{"formula": "β-Ga2O3(001) covered by Ta2Si", "xc": "r2SCAN", "interface energy [J m-2]": 0.34}
{"formula": "orthorhombic Cs2NaSb2Sn", "sg": "#72", "xc": "r²SCAN+rVV10", "average net Bader charge per Cs atom [e]": 0.68, "average net Bader charge per Na atom [e]": 0.79, "average net Bader charge per Sn atom [e]": 0.22, "average net Bader charge per Sb atom [e]": -1.18}
{"formula": "Ge5Si3C2", "sg": "R3m", "xc": "LDA", "electronic density of states near the Fermi level (within about 0.2 eV) [states/eV per atom]": 0.135}
{"formula": "Cu2AlGaS4", "sg": "I-4", "xc": "RS-DDH+SOC", "computed bandgap energy [eV]": 2.58}
{"formula": "ZrTi2Al5", "sg": "I4/mmm", "xc": "r2SCAN", "density ρ [g/cm^3]": 4.02, "energy relative to the most stable decomposition products [meV/atom]": 7, "E_coh [eV per atom]": 4.64, "DOS(EF) [per eV per atom]": 0.52}
{"formula": "SrZr2F10", "sg": "C2/c", "xc": "r²SCAN shifted to the HSE06 gap", "photon energy at which the direct absorption coefficient reaches 1 μm⁻¹ [eV]": 8.43, "computed energy difference ΔE (absorption onset minus band gap) [eV]": 0.21, "photon energy at which the direct absorption coefficient reaches 10 μm⁻¹ [eV]": 9.08, "absorption coefficient at 589 nm from direct transitions [per μm]": 0.00, "photovoltaic efficiency limit of a 0.5 μm film from direct optical transitions [%]": 0.0}
{"formula": "tetragonal CdLi2S4Si", "sg": "#113", "xc": "HSE06", "computed direct band gap [eV]": 4.06, "computed band gap including spin-orbit coupling [eV]": 3.83, "measured": "CdLi2S4Si (Pmn21): band gap = 3.76 eV"}
{"formula": "YPd9Ga2", "sg": "P4/mmm", "xc": "r2SCAN", "shear modulus [GPa]": 46.4, "Young's modulus E [GPa]": 127, "ν": 0.37, "density ρ [g/cm^3]": 10.6, "K [GPa]": 160, "universal anisotropy": 1.5}
{"formula": "orthorhombic CrF5NaORb2", "sg": "#42", "xc": "r²SCAN+U", "magnetisation μ0M [T]": 0.16}
{"formula": "Hf6ZrIn", "sg": "Amm2", "xc": "r2SCAN", "plasma energy ħω_p [eV]": 2.80, "root-mean-square Fermi velocity [×10⁵ m/s]": 2.96, "ρλ [×10⁻¹⁶ Ω m²]": 20.1, "min. plasma freq. [eV]": 2.06, "maximum plasma energy ħω_p [eV]": 3.17, "electrical resistivity times electron mean free path (ρ·λ) for transport along the best axis [×10⁻¹⁶ Ω m²]": 15.9}
{"formula": "cubic C3NZr4 (210)", "sg": "#221", "case": "top layer Zr2CN, then Zr2C2 and, on the other side, top layer Zr2C2, then Zr2CN", "xc": "r2SCAN", "mean surface energy γ [J m-2]": 2.46, "isotropic part of the mean tensile surface stress [N/m]": 1.0}
{"formula": "tetragonal AlGa3P4", "sg": "#121", "xc": "r2SCAN", "ion-clamped dielectric constant": 8.82, "ε_ionic": 2.08, "refractive index": 2.97, "optical birefringence": 0.000, "sub-gap reflectivity R": 0.246, "electronic polarisability [Å³ per formula unit]": 28.1}
{"formula": "tetragonal CuLi2PSe4", "sg": "#82", "xc": "r2SCAN", "electronic dielectric permittivity εel (r2SCAN meta-GGA)": 6.37}
{"formula": "tetragonal MnNi5S", "sg": "#123", "xc": "r2SCAN", "plasma energy ħω_p [eV]": 2.28, "root-mean-square Fermi velocity [×10⁵ m/s]": 2.45, "ρλ [×10⁻¹⁶ Ω m²]": 26.1, "min. plasma freq. [eV]": 2.17, "maximum plasma energy ħω_p [eV]": 2.33, "electrical resistivity times electron mean free path (ρ·λ) for transport along the best axis [×10⁻¹⁶ Ω m²]": 23.3}
{"formula": "hexagonal HfMn2", "sg": "#194", "xc": "r2SCAN", "first moment of the normalized hafnium partial phonon density of states [cm-1]": 117, "first moment of the normalized manganese partial phonon density of states [cm-1]": 205}
{"formula": "monoclinic titanium pyroarsenate", "sg": "#15", "case": "Al_Ti center", "xc": "HSE06", "remark": "further charges may be stable", "transition level ε(0/-1) measured from the VBM [eV]": 0.80, "transition level ε(0/-1) measured down from the CBM [eV]": 3.78}
{"formula": "Ti2V11", "sg": "R-3m", "xc": "r2SCAN", "local magnetic moment on Ti [μB]": 0.15}
{"formula": "rhombohedral Mg4SeTe3", "sg": "#160", "case": "Br_Se center, substitution level 1/4", "xc": "r2SCAN", "substitution energy [eV]": 1.73}
{"formula": "tetragonal B2GeIr5Sc2", "sg": "#127", "xc": "r2SCAN", "heat of formation [eV per atom]": -0.84}
{"formula": "Cu3Ag3Zn2", "sg": "Amm2", "xc": "r2SCAN", "distance between the nearest copper and zinc atoms [Å]": 2.59, "distance between the nearest silver and zinc atoms [Å]": 2.64, "distance between the nearest copper and silver atoms [Å]": 2.66}
{"formula": "tuite (tricalcium phosphate)", "xc": "r2SCAN", "remark": "has imaginary modes; without LO-TO splitting", "ω_max(Γ) [cm-1]": 1096, "measured": "highest zone-centre phonon = 1095 cm⁻¹ (powder, Raman)"}
{"formula": "InGa2Te3", "sg": "C2/m", "xc": "r²SCAN+rVV10 shifted to the HSE06 gap", "refractive index at 589 nm normal to the bc plane": 3.45, "RI at 589 nm (along b)": 3.49, "index of refraction along c at a wavelength of 589 nm": 3.61}
{"formula": "BaSr5S2Se4", "sg": "Cm", "xc": "HSE06", "heat of formation [eV per atom]": -2.28}
{"formula": "K2AgSb3O9", "sg": "Pn-3", "case": "Sb vacancy", "xc": "r²SCAN with HSE06 band edges", "relaxation energy E_rel (electron capture, initial charge +1) [eV]": 0.51, "mean energy of the phonons coupled to electron capture by a center of charge +1 [meV]": 63, "lower bound on the HR factor for electron capture at charge +1": 8.0}